crystal	space group	case	method	remark	result	experimental value
Ag2 S3 Sn1 Te1 Zn1	Cm	-	r²SCAN+rVV10	-	shear modulus 16.1 GPa; elastic modulus 44.2 GPa; Poisson ratio 0.37; density 5.30 g/cm3; K 57.7 GPa; Ranganathan–Ostoja-Starzewski anisotropy index 1.3	-
stannous telluride (SnTe)	I4$_1$md	-	WC	-	DOS near E$_F$ (about ±0.2 eV) 0.429 states/eV per atom; average Fermi velocity 3.716 10⁵ m/s	-
Ba1 In2 Sr2	P4/mbm	-	DFT (r2SCAN)	-	EFG tensor eigenvalue V$_{zz}$ for Ba 7.10 ×10²¹ V/m²; asymmetry parameter of the electric field gradient at Ba 0.00; abs(C$_Q$) for Ba 40.5 MHz; highest-frequency Ba NQR line 20.3 MHz; EFG tensor eigenvalue V$_{zz}$ for Sr 2.34 ×10²¹ V/m²; asymmetry parameter of the electric field gradient at Sr 0.55	-
F1 Nb1 O4 Zr1	P222$_1$	mobile electrons	r²SCAN + SOC	-	maximum power factor divided by relaxation time at room temperature 13 ×10¹⁰ W/(m K² s); maximum power factor divided by relaxation time at 600 K 27 ×10¹⁰ W/(m K² s); maximum power factor divided by relaxation time at 900 K 38 ×10¹⁰ W/(m K² s)	-
Ba1 O4 Sr3	Pm$\bar{3}$m	-	MS-B86bl	-	calculated lowest direct bandgap 2.929 eV	-
InAlS3	Cmc21	-	r²SCAN+rVV10 shifted to the HSE06 gap	-	absorption threshold for vertical transitions at α = 1 μm⁻¹ 3.23 eV; calculated onset energy in excess of the band gap E$_g$ 0.22 eV; absorption threshold for vertical transitions at α = 10 μm⁻¹ 3.93 eV; optical absorption coefficient for vertical transitions at a wavelength of 589 nm 0.00 per μm; ideal solar cell efficiency for a 0.5 μm thick absorber with direct absorption only 2.6 %	-
Mn1 Ru3	Pmmn	-	DFT (r2SCAN)	-	mean Bader charge on manganese atoms 0.68 e; mean Bader charge on ruthenium atoms -0.23 e	-
Mg4Pd2Ga3	C2/m	-	DFT (r2SCAN)	-	stiffness coefficient c$_{11}$ 109 GPa; stiffness coefficient c$_{12}$ 57.3 GPa; stiffness coefficient c$_{13}$ 40.8 GPa; stiffness coefficient c$_{22}$ 159 GPa; stiffness coefficient c$_{23}$ 52.4 GPa; stiffness coefficient c$_{33}$ 127 GPa	-
Mg2 S1 Se2 Zn1	Cmc2$_1$	calculated at 300 K	DFT (r2SCAN)	-	phonon frequency below which 50% of the heat is carried for a grain size of 100 nm 60 cm⁻¹; phonon frequency below which 90% of the heat is carried for a grain size of 100 nm 121 cm⁻¹	-
HgI2	R-3m	-	optB88-vdW	-	mean atomic volume 38.2 A^3/atom	HgI2 (P42/nmc): volume 39.46 Å³/atom (diffraction)
Hg1 Mg1 S2	P3m1	-	DFT (LDA)	-	Debye temperature from elastic constants 209.5 K	-
a-O$_{71.43}$Ta$_{28.57}$	-	Ta-site Eu, mean over sites, Fermi level at the valence band's top, against distorted bcc Eu and bcc Ta	DFT (r2SCAN)	the same calculation in HSE06 failed its lab check; a learned potential made the glass	formation energy in charge state 0 3.79 eV; formation energy in charge state -1 5.01 eV; formation energy in charge state -2 5.66 eV; formation energy in charge state -3 8.51 eV	-